beta-MnO₂
functional: PBEsol, harmonic
most imaginary phonon (negative, or 0 if there is none) by PBEsol: 0 cm⁻¹
top of the phonon spectrum by PBEsol: 771 cm⁻¹
mean phonon frequency by PBEsol: 425 cm⁻¹
ratio of the lowest phonon gap's upper edge to its lower (1 if there is no gap) by PBEsol: 1.06
zero-point energy by PBEsol: 78.9 meV per atom
vibrational entropy at 298 K by PBEsol: 41.4 J/(mol K)
experimental value: standard entropy = 53.1 J/(mol K) (298.15 K, evaluated compilation)

CaMnO2 in R-3m
functional: PBEsol, harmonic
most imaginary phonon (negative, or 0 if there is none) by PBEsol: 0 cm⁻¹
top of the phonon spectrum by PBEsol: 535 cm⁻¹
mean phonon frequency by PBEsol: 264 cm⁻¹
ratio of the lowest phonon gap's upper edge to its lower (1 if there is no gap) by PBEsol: 1
zero-point energy by PBEsol: 49.0 meV per atom
vibrational entropy at 298 K by PBEsol: 95.6 J/(mol K)

LiUO3 in R3c
functional: PBEsol, harmonic
most imaginary phonon (negative, or 0 if there is none) by PBEsol: 0 cm⁻¹
lowest optical phonon at Γ (negative if imaginary) by PBEsol: 84 cm⁻¹
harmonic heat capacity at 298 K by PBEsol: 102.0 J/(mol K)